Simulation summary

1. BaMnSe3 (space group #194): r2SCAN+rVV10 net magnetic moment μ 0.0 μB per atom
2. HgZn3STe3 (space group #160): HSE06 calculated direct band gap 0.549 eV
3. cubic PbSe(100) on top of cubic LaP(100), fit 2: r2SCAN+rVV10 with HSE06 band edges band offset VBM(PbSe) − VBM(LaP) -0.0777 eV, band offset CBM(PbSe) − CBM(LaP) 0.159 eV
4. Sr2ScWO6 (space group #14): r2SCAN+U antiferromagnetic-to-paramagnetic transition temperature 14 K, T_MF 23 K, paramagnetic Curie–Weiss temperature 14 K, width of the magnon spectrum 21 meV, maximum magnon propagation speed 5.1 km s⁻¹, minimum spin-wave velocity 1.7 km s⁻¹
5. Au4Zn4Ge (space group #139): PBEsol incompressibility 124 GPa
6. TiCrIrZn (space group #216), under uniaxial strain of -3% in the [001] direction, other dimensions fixed: PBEsol+DMFT highest long-lived on-site d-electron moment in the paramagnetic (PM) phase 2.994 Bohr magnetons, maximum instantaneous local moment of a d shell 3.317 Bohr magnetons
7. Li2In2SiSe6 (space group #9): optB88-vdW mean atomic volume 26 Å3/atom; vs experimental value: volume = 25.07 Å³/atom (296 K, diffraction)
8. Sr3CaCu2O6 (space group Cm), at 600 K: r2SCAN 50% thermal conductivity accumulation frequency 72 cm^-1, 90% thermal conductivity accumulation frequency 203 cm^-1
9. GdFeON (space group Pca21): r2SCAN average Bader volume of Gd 15.7 Å³, average Bader volume of Fe 14.3 Å³, average Bader volume of O 13.9 Å³, average Bader volume of N 14.7 Å³
10. TbCu4Ag (space group #216): r2SCAN reflectivity (450 nm) 52 %, reflectivity (550 nm) 61 %, reflectivity (633 nm) 58 %, reflectivity (650 nm) 57 %
11. Mg3CdTe4 (space group #215), Vac_Mg defect: r2SCAN+rVV10 with HSE06 band edges (remark: further charges may be stable) full width at half maximum of the emission band at 300 K for electron capture at charge -1 0.37 eV
12. wurtzite GaP (space group P63mc), at 1.5 GPa: WC mean atomic volume 20 Å3/atom; vs experimental value: GaP (F-43m) at ambient pressure: volume = 20.24 Å³/atom (diffraction)
13. NaCaSiO3(OH) (space group #4): r2SCAN powder d_eff 0.27 pm/V, maximum SHG coefficient d for parallel pump and harmonic polarizations 0.40 pm/V, Miller δ 0.062 pm/V
14. H4GeNCl3 (space group #146), at 1 GPa: rVV10 (remark: doubtful: it relaxed to a cell whose proportions differ from the given one's by over 8%) min. optical phonon freq. at Γ (imag. as negative) 63.70 cm^-1
15. YIr2GaSi (space group #129): r2SCAN bare Drude plasma energy 4.45 eV, smallest principal Drude plasma energy ħω_p 3.98 eV, lowest-energy plasmon 19.11 eV, opaque-surface solar absorptance α_sol 45 %, visible transmittance T_vis at a film thickness of 10 nm 27 %, spectral width of the indefinite-permittivity range 0.00 eV
16. MoFe4Ru (space group #216): r2SCAN net magnetic moment μ 1.7 μB per atom
17. CdZnTe2 (space group #156), n-type conduction: r2SCAN + spin-orbit coupling largest ratio of power factor to scattering time at 300 K 1.3 ×10¹⁰ W/(m K² s), largest ratio of power factor to scattering time at 600 K 3.5 ×10¹⁰ W/(m K² s), largest ratio of power factor to scattering time at 900 K 7.8 ×10¹⁰ W/(m K² s)
18. PuTe3 (space group Cmcm): r2SCAN+rVV10 exfoliation energy 22.8 meV/Å², E_exf per atom 54 meV per atom, Fermi-level DOS of the isolated layer 0.36 per eV per atom, single-layer work function Φ 5.02 eV, net moment μ_net of the free-standing layer 4.84 μB per formula unit
19. RbCaPuBr6 (space group P-31c): r2SCAN+U saturation magnetization 0.16 T
20. GeS (space group #44): r2SCAN and r2SCAN+rVV10 max. EO coefficient r_ij 10.7 pm/V, largest EO figure of merit n³r 186 pm/V, largest n³r divided by the dielectric constant along the field 13.6 pm/V
21. Sn3GeO8 (space group #71): HSE06 longest center-to-vertex distance in the O coordination polyhedron 2.076 Å
22. SrCaZnSn (space group #216): r2SCAN incompressibility 35 GPa
23. Zr3Ag (space group #225): r2SCAN+rVV10 density 7.57 g cm⁻³, E_coh per atom 5.13 eV atom⁻¹, N(E_F) 0.907 per eV per atom
24. CdZnTeS (space group #160): r2SCAN lattice thermal conductivity along the most conductive direction at 300 K (BTE, r2SCAN) 11.22 W/mK
25. NpBr3F (space group #46): r2SCAN+rVV10 density of states effective mass for electrons 5.9 m_0, conduction-band effective DOS at 300 K 3.6e+20 cm⁻³, separation between the lowest conduction band and the next one of the same spin 0.06 eV, absolute energy difference between the majority- and minority-spin conduction band edges 0.83 eV, hole effective mass m_h* 3.5 m_0, hole DOS effective mass 4.0 m_0
26. Sb2TeS2 (space group R3m): r2SCAN + spin-orbit coupling (remark: The undoped crystal's own electrons and holes change the coefficient by 10 μV/K or more up to 10¹⁸ per cm³ at 600 K and up to 10¹⁹ at 900 K, and the second set's often at heavier doping and lower temperature too. Those values hang on the gap, and on giving electrons and holes the same relaxation time. r2SCAN usually makes a gap too narrow. HSE06 gives these bands a gap of 0.70 eV) undoped Seebeck coefficient at 600 K 85 μV K⁻¹, undoped Seebeck coefficient at 900 K 67 μV K⁻¹
27. ScHf4NbSi4 (space group #83): r2SCAN C11 299 GPa, C12 68.6 GPa, C13 95.0 GPa, C33 224 GPa, C44 121 GPa, C66 89.1 GPa
28. cubic CsMnF3 (space group Pm-3m): r2SCAN+U shifted to the HSE06 gap energy at which direct absorption first reaches 10 per micrometre 7.81 eV, direct absorption coefficient at 589 nm 0.00 per μm, photovoltaic efficiency limit of a 0.5 μm film from direct optical transitions 0.0 %
29. orthorhombic SrH2: BEEF-vdW formation enthalpy -0.6 eV atom⁻¹; vs experimental value: formation enthalpy = -43 kcal/mol (298 K)
30. BaVF4 (space group #63): r2SCAN+U K/μ 2.29, P-wave velocity V_P 4.05 km s⁻¹, transverse sound velocity 2.13 km s⁻¹, average acoustic velocity 2.38 km s⁻¹, θ_Debye 286 K, minimum lattice contribution to the thermal conductivity 0.75 W/mK
31. Ta2VSi2 (space group P4/mbm): r2SCAN (remark: metallic, and in good metals electrons carry most of the heat) electron thermal conductivity k_e at 300 K (WF law) 14 W/mK, K/μ 1.58, P-wave velocity V_P 6.11 km s⁻¹, transverse sound velocity 3.58 km s⁻¹, average acoustic velocity 3.97 km s⁻¹, θ_Debye 481 K, minimum lattice contribution to the thermal conductivity 1.2 W/mK
32. CrMn6SnN2 (space group #123): r2SCAN magnetic moment on the chromium atom -2.45 Bohr magnetons